Sr3SiO (space group Pnma), +2.4% biaxial strain in the (001) plane | MACE-MPA-0 (machine-learned potential) | V/N 26.5 Å³/atom; vs experiment: unstrained Sr3SiO (Pnma): volume = 25.54 Å³/atom (diffraction)
aluminum silicon zirconium oxide glass (Al0.57Si0.37Zr0.06O1.715) | DFT-r2SCAN (remark: a learned potential made the glass) | εs 7.065
PbS (space group P63mc) | r2SCAN+rVV10 | m*_DOS (electrons) 0.58 m_0 | effective density of states for electrons at T = 300 K 1.1e+19 cm⁻³ | energy offset of the second conduction band from the first 1.79 eV | hole eff. mass 0.37 m_0 | hole DOS effective mass 0.86 m_0 | effective density of states for holes at T = 300 K 2e+19 cm⁻³; vs experiment: PbS (Fm-3m): hole mass = 0.1 m_e
ordered Ta0.5Nb0.5Pt4 (space group Cmmm) | PET-OMAD-S (machine-learned potential) | bulk modulus B 256 GPa
ordered Mg0.5Zn0.25Cd0.25Te (space group Pm) | r2SCAN+SOC | calculated E_gap 1.80 eV
LiBaGe2 (space group Pnma) | HSE06 + SOC | intrinsic Saa(300 K) 4 uV/K | intrinsic Saa(600 K) 8 uV/K | intrinsic Saa(900 K) 12 uV/K | Seebeck coefficient along b at zero doping and T = 300 K -2 uV/K | Seebeck coefficient along b at zero doping and T = 600 K -4 uV/K | Seebeck coefficient along b at zero doping and T = 900 K -5 uV/K
TaWGeSi3 (space group P4mm) | HSEsol | density of states within about 0.4 eV of the Fermi energy 0.181 states/eV per atom
Ag4Co (space group I4/m) | SevenNet-l3i5 (machine-learned potential) | softest optical mode frequency at q = 0 (negative if unstable) 70.27 cm^-1
CaGe(BO3)2 (space group R-3), boron vacancy | r2SCAN with HSE06 band edges | (2-/3-) triple acceptor level above the valence band 4.03 eV | (2-/3-) triple acceptor level below the conduction band 2.67 eV
CaS2O7 (space group P-1), holes | HSE06 + SOC (remark: The holes are so heavy that they may hop rather than move in bands, which the calculation assumes) | maximum PF/τ at 300 K 2.2 ×10¹⁰ W/(m K² s) | maximum PF/τ at 600 K 2.2 ×10¹⁰ W/(m K² s) | maximum PF/τ at 900 K 2.4 ×10¹⁰ W/(m K² s)
Y8Zn2Ga (space group C2/m) | DFT-r2SCAN | C46 -1.8 GPa
Y5Ir4Ag (space group P4/mmm) | DFT-r2SCAN | real permittivity ε′ at 633 nm -9.4 | dielectric loss factor ε″ at 633 nm wavelength 9.0
Na2Gd2MgSi4O12F2 (space group P21/c) | DFT-r2SCAN | enthalpy of formation -3.25 eV per atom
HfMnSi2 (space group Pbam) | DFT-r2SCAN | E_form of the lowest-energy stoichiometric antisite pair 2.26 eV
C4H6AgF6N2Sb (space group P21/c) | r2SCAN+rVV10 | mean Bader atomic volume of silver 21.4 Å³ | mean Bader atomic volume of antimony 8.2 Å³ | mean Bader atomic volume of carbon 9.6 Å³ | mean Bader atomic volume of nitrogen 18.9 Å³ | mean Bader atomic volume of hydrogen 6.1 Å³ | mean Bader atomic volume of fluorine 16.1 Å³
LuMnPO (space group Pmc21) | DFT-r2SCAN | E above hull 299 meV/atom | cohesion energy 5.29 eV per atom | calculated density 6.59 g/cm3